Computed values

At the r2SCAN level, LaFe2As2 (space group I4/mmm) shows an average volume per atom of 18.9 Å³ per atom.
At the r2SCAN+rVV10 level, Fe2WCSn (space group P4/mmm) ((001)-plane biaxial strain: +2%) shows an average volume per atom of 13.4 Å³ per atom.
According to HSE06+D3, N (space group Immm) (remark: doubtful: two programs disagree under rev-vdW-DF2) has an average volume per atom of 21.3 Å³ per atom.
At the SOGGA level, Sr2Mg2Ag4AlIn3 (space group Cm) shows an average volume per atom of 23.4 Å³ per atom.
According to r2SCAN+rVV10, AsTeSe4 (space group C2/m) has an average volume per atom of 25.1 Å³ per atom.
At the r2SCAN level, Gd3NbO7 (space group Cmcm) shows an average volume per atom of 13.7 Å³ per atom.
At the SG4 level, LaPt4Zn (space group P-6m2) shows an average volume per atom of 18.0 Å³ per atom.
At the HSE06+D3 level, As2Se3 (space group C2/m) (-2% axial strain in the [010] direction) shows an average volume per atom of 24.0 Å³ per atom. When unstrained As2Se3 (C2/m) is measured, the volume is 23.13 Å³/atom (diffraction).
At the r2SCAN level, BeZn3SeTe3 (space group Cm) shows an average volume per atom of 25.6 Å³ per atom.
According to SevenNet-0 (machine-learned potential), PbWF6 (space group R-3) has an average volume per atom of 18.8 Å³ per atom.
At the PET-OMat-S+D3(BJ) (machine-learned potential) level, LiO (space group C2/m) shows an average volume per atom of 8.7 Å³ per atom. Experiment gives LiO (P63/mmc) a volume of 8.37 Å³/atom (diffraction).
According to r2SCAN+rVV10, SrAg2SbCl8 (space group P2/m) has an average volume per atom of 26.6 Å³ per atom.
At the r2SCAN+rVV10 level, wurtzite MgTe shows an average volume per atom of 33.4 Å³ per atom. Measurements on it find a volume of 33.00 Å³/atom (diffraction).
At the HSE06 level, LaInO3 (space group P6_3/mmc) (-1% axial strain in the [11-20] direction) shows an average volume per atom of 15.6 Å³ per atom. Measurements on unstrained LaInO3 (Pnma) find a volume of 13.97 Å³/atom (295 K, diffraction).
At the r2SCAN+rVV10 level, Sc2N (space group Fd-3m) shows an average volume per atom of 15.8 Å³ per atom.
According to PBEsol, HfZrSbAs (space group P-6m2) has an average volume per atom of 21.4 Å³ per atom.
According to PBEsol, MgNi2Sb (space group Fm-3m) has an average volume per atom of 14.1 Å³ per atom. Measurements on it find a volume of 13.84 Å³/atom (diffraction).
According to r2SCAN, KMn2N2 (space group I4/mmm) has an average volume per atom of 15.1 Å³ per atom.
According to PET-MAD (a learned potential that was trained on r2SCAN), at its own relaxed structure and not DFT's, FeB-type YPt has an average volume per atom of 22.0 Å³ per atom.
According to r2SCAN, PuRu3C (space group Pm-3m) has an average volume per atom of 14.3 Å³ per atom.
At the rVV10 level, γ-SeO2 shows an average volume per atom of 14.6 Å³ per atom. Measurements on SeO2 (P42/mbc) find a volume of 14.65 Å³/atom (173 K, diffraction).
According to HSE06, kyawthuite (BiSbO4) has an average volume per atom of 13.2 Å³ per atom. Measurements on it find a volume of 12.86 Å³/atom (293 K, diffraction).
According to r2SCAN, a random alloy of CuIn0.625Ga0.375Se2 (space group I-42d) has an average volume per atom of 23.5 Å³ per atom.
At the r2SCAN level, NiPt3Cu12 (space group P4/mmm) shows an average volume per atom of 12.2 Å³ per atom.